Simulation summary

AlLiSiS4 (I-4) | r²SCAN+rVV10 | E_form -1.16 eV/atom
yttrium osmium oxide Y2OsO6 (P42/mnm) | r²SCAN | E_form -2.61 eV/atom
Tl2BaCdF6 (P21/c) | r²SCAN | E_form -2.69 eV/atom
Cs2P2SO5 (Imm2) | r²SCAN | E_form -2.06 eV/atom
AgCu2AsO4 (I-42m) | r²SCAN+rVV10 | E_form -0.77 eV/atom
Fe2Co3Ga (C2/m) | PET-OMat-S (machine-learned potential) | E_form -0.08 eV/atom
barium nickel fluoride Ba2NiF6 (I4/mmm) | HSE06 (remark: doubtful: it includes the strain energy of another functional's geometry) | E_form -3.52 eV/atom
iridium palladium silver oxide IrPd2AgO6 (R3) | r²SCAN | E_form -0.46 eV/atom
ordered In0.75Ga0.25Se (Cm), two-dimensional (2D) nanosheet, 1L | r²SCAN+D3(BJ) | E_form -0.60 eV/atom
magnesium nickel silicide Mg2Ni12Si7 (P-6) | r²SCAN | E_form -0.48 eV/atom
CeCo3B2 (P6/mmm) | HSEsol | E_form -0.31 eV/atom
magnesium selenide MgSe2 (R-3m) | r²SCAN | E_form -0.88 eV/atom
sodium antimonide NaSb (P21/c) | r²SCANh | E_form -0.47 eV/atom [measured: formation enthalpy -66.2 kJ/mol (at 298 K)]
PdIn6 (P4/mmm) | r²SCAN | E_form -0.15 eV/atom
intermetallic GdPt2In (P63/mmc) | r²SCAN | E_form -1.03 eV/atom
intermetallic Y7Co2Bi2 (Imm2) | r²SCAN | E_form -0.39 eV/atom
orthorhombic perovskite potassium niobate | SevenNet-l3i5 (machine-learned potential) | E_form -2.45 eV/atom [measured: formation enthalpy -1336 kJ/mol (orthorhombic perovskite, powder, 298 K, oxide melt solution calorimetry with thermochemical cycle)]
La2Pd4AuSb3 (P-4m2) | r²SCAN | E_form -0.91 eV/atom
La3SbSe2 (Immm) | r²SCAN | E_form -2.01 eV/atom
Zr3SiC2 (P63/mmc) | r²SCAN | E_form -0.92 eV/atom
Pb3Se2O6Cl2 (C2/c) | r²SCAN | E_form -1.20 eV/atom
Hg4Zn2TeSSe4 (Cm), superlattice period 2 + 2 | MACE-MPA-0 (machine-learned potential) | E_form -0.34 eV/atom
Hf8C3N4 (C2/m) | r²SCAN | E_form -1.50 eV/atom
TlNa2KBr2Cl2 (P2/m) | r²SCAN | E_form -1.79 eV/atom
manganese scandium sulfide Mn3Sc3S8 (C2/m) | r²SCAN | E_form -1.65 eV/atom
zirconium monogermanide (ZrGe) (Pnma) | PBEsol | E_form -0.90 eV/atom
SnHg2SiAs4 (I-4) | PBEsol+D3(BJ) | E_form 0.02 eV/atom
intermetallic LaAgPb (P63mc) | HSE06 | E_form -0.64 eV/atom
intermetallic Fe2TiAl (Fm-3m) | r²SCAN | E_form -0.26 eV/atom
intermetallic Nb6IrPd (I4/mmm) | r²SCAN+SOC | E_form -0.22 eV/atom
Nb2Cs3AsSe11 (Cc) | vdW-DF2 | E_form -0.80 eV/atom
zirconium triselenide (ZrSe3) (P21/m) | BLYP (remark: it relaxed far from the starting structure) | E_form -1.05 eV/atom